Simulation summary

La6MgSn2S14 (P3) was studied in r²SCAN shifted to the HSE06 gap, where its refractive index at long wavelengths equals 2.50, its electronic permittivity equals 6.25, its refractive index at 589 nm equals 2.65, its birefringence at long wavelengths equals 0.001, its birefringence at 589 nm equals 0.007 and its Abbe number equals 13.

Within r²SCAN, ZrSn2O6 (#162) is found to have a volume of 12 Å³ per atom.

AgC5O3NH4S (C2) was studied in r²SCAN+rVV10, where its hole mass (along b) equals 4.2 m_e, its hole mass (at 14° from [10−1]) equals 4.5 m_e and its hole mass (at 19° from [101]) equals 18 m_e.

A (10-10)-cut slab of Rh2In2Sn (about 8 Å thick (on the ordered crystal's own axes)) was studied in HSE, where its computed band gap equals 0.0 eV.

Within r²SCAN, Mg4Pt2Au (#166) is found to have a resistivity times mean free path along worst axis of 16.3 ×10⁻¹⁶ Ω m².

PtS (P42/mmc) (-1% uniaxial strain along [100]) was studied in r²SCAN, where its volume equals 19 Å³ per atom. Experiment gives unstrained PtS (P42/mmc) a volume of 18.36 Å³/atom (diffraction).

GdRh2Si2 (I4/mmm) was studied in r²SCAN0, where its spin moment of Gd equals 7.20 μB.

Within r²SCAN, Fe5Al (#12) is found to have a magnetic moment of 2.1 μB per atom.